First-principles data

As measured, LiI (Fm-3m) has a volume of 27.00 Å³/atom (diffraction). Within BLYP, LiI in P63mc is found to have a volume per atom of 35.4 Å3/atom.